First-principles data

hexagonal RbAuS (P$\bar{6}$m2, no. 187) was studied in r2SCAN+rVV10, where its volume per atom equals 26.1 A^3/atom. In the lab, RbAuS (Cmcm) shows a volume of 29.63 Å³/atom (diffraction). Within r2SCAN+rVV10, trigonal BaHg$_2$Bi$_2$ (P$\bar{3}$m1, no. 164) is found to have a volume per atom of 34.3 A^3/atom.